A Pt-on-Si substitution in alpha-quartz silicon dioxide (under the most favorable growth conditions for the defect) was studied in r2SCAN with HSE06 band edges, where its defect formation energy of the -4 charge state for E_F at the valence band edge equals 29.41 eV.
Br₇Cs₃V (P4/mbm, #127) was studied in r2SCAN+U+rVV10, where its Cs 5p orbital occupancy per atom equals 6.0, its occupied Cs 5p band center relative to the valence band maximum equals -6.73 eV, its V 3d orbital occupancy per atom equals 3.4, its occupied V 3d band center relative to the valence band maximum equals -2.50 eV, its Br 4p orbital occupancy per atom equals 5.5 and its occupied Br 4p band center relative to the valence band maximum equals -1.45 eV.
Pu2C2Br (C2/c) was studied in r2SCAN meta-GGA, where its EFG tensor eigenvalue V_zz for C equals -3.16 ×10²¹ V/m², its quadrupole asymmetry parameter for carbon equals 0.53, its EFG tensor eigenvalue V_zz for Br equals 5.45 ×10²¹ V/m², its quadrupole asymmetry parameter for bromine equals 0.82, its magnitude of C_Q(Br) equals 40.7 MHz and its maximum bromine nuclear quadrupole resonance (NQR) frequency equals 22.5 MHz.
stannite BeCu₂S₄Sn was studied in r2SCAN meta-GGA, where its EFG tensor eigenvalue V_zz for Cu equals -1.87 ×10²¹ V/m², its quadrupole asymmetry parameter for copper equals 0.00, its magnitude of C_Q(Cu) equals 9.96 MHz, its maximum copper nuclear quadrupole resonance (NQR) frequency equals 4.98 MHz, its EFG tensor eigenvalue V_zz for Be equals -0.011 ×10²¹ V/m² and its quadrupole asymmetry parameter for beryllium equals 0.00.
EuGe₃Ir (I4mm, #107) was studied in r2SCAN meta-GGA, where its total magnetic moment per atom equals 0.00 μB per atom. Experimentally, EuGe3Ir (I4mm) has a saturation moment per atom of 1.4 μB (single crystal, in a saturating field, high-field magnetization).
PrTmS3 (P21/m) was studied in r2SCAN meta-GGA, where its volume equals 23.0 Å^3/atom.
Within r2SCAN+rVV10, Tl2C2O4 (P21/c) is found to have a thallium phonon band centre of 53 1/cm, a carbon phonon band centre of 945 1/cm and an oxygen phonon band centre of 468 1/cm.
Within r2SCAN meta-GGA, Au₂K₂S₄Sn (P-1, #2) is found to have a theoretical minimum direct band gap of 2.31 eV.